Simulation summary

1. intermetallic TmPt2 (space group #227): AM05 (remark: 4f moments left out) magnetic moment 0.00 μB/atom
2. intermetallic Nb2Cu4AlGa (space group #123): HSE06 (remark: doubtful: it includes the strain energy of another functional's geometry) E_mix (ref. NbCu2Al and NbCu2Ga, both P4/mmm) -1.924 meV/atom
3. Ca3ZnGa2 (space group Cmmm): r2SCAN product of resistivity and electron mean free path along the least favourable axis 12.3 ×10⁻¹⁶ Ω m²
4. Hf2 S3 Se3 (space group #6), holes in the valence band: r2SCAN + SOC (remark: The undoped crystal's own electrons and holes change the coefficient by 10 μV/K or more up to 10¹⁸ per cm³ at 600 K and up to 10¹⁹ at 900 K, and the second set's often at heavier doping and lower temperature too. Those values hang on the gap, and on giving electrons and holes the same relaxation time. r2SCAN usually makes a gap too narrow. HSE06 gives these bands a gap of 1.21 eV) Seebeck coefficient S at T = 600 K and doping concentration 1e+18 cm⁻³ 556 μV K⁻¹, Seebeck coefficient S at T = 600 K and doping concentration 1e+19 cm⁻³ 369 μV K⁻¹, Seebeck coefficient S at T = 600 K and doping concentration 1e+20 cm⁻³ 178 μV K⁻¹, Seebeck coefficient S at T = 600 K and doping concentration 1e+21 cm⁻³ 48 μV K⁻¹
5. CaGa2As2 (calcium gallium arsenide) (space group #166), substitutional carbon impurity at the arsenic site (CAs), in the growth limit that most favours this defect: r2SCAN with HSE06 band edges formation energy for EF in the middle of the band gap 1.14 eV
6. Cu3Au-type Pt3In, substitutional yttrium impurity at the indium site (YIn), 1 out of 8: r2SCAN DOS within ~0.4 eV of EF 0.661 states/eV per atom
7. Sn0.03125Si0.96875/Ge0.1875Si0.8125 heterojunction on Ge(110): HSE06 + SOC CBO (second layer relative to the first layer) 0.0802 eV, VBO (first layer relative to the second layer) -0.0428 eV, calculated energy gap of the first layer 0.800 eV, calculated energy gap of the second layer 0.838 eV
8. CsTlCdBr4 (cesium thallium cadmium bromide) (space group #11): HSE06 calculated E_gap 4.40 eV
9. C4HN5 (space group P21/c): r2SCAN+rVV10 energy separation ΔE to the next valence band 0.00 eV
10. wolframite nickel tungsten oxide, (001) biaxial strain, ε = -2%: HSE06 (remark: not the ground state) a-axis lattice constant 4.522 Å, unit-cell parameter b 5.558 Å, unit cell dimension c 4.978 Å, mass per unit volume 8.135 g/cm³, mean nearest-neighbour (NN) spacing 1.864 Å, shortest bond length from W to its first coordination sphere 1.784 Å [lab value: NiWO4 (monoclinic wolframite, P2/c): a = 4.599, c = 4.907 Å (diffraction, on the paper's own axes)]
11. MnRh4Au (space group P-1): PBEsol mass per unit volume 13.22 g/cm³, mean nearest-neighbour (NN) spacing 2.636 Å, a-axis lattice constant 3.796 Å, unit-cell parameter b 4.674 Å, unit cell dimension c 5.426 Å, average nearest-neighbor distance at the 12-coordinate Rh site 2.699 Å
12. As1 Cu1 F5 (space group #9): r2SCAN+rVV10 calculated E_gap 1.56 eV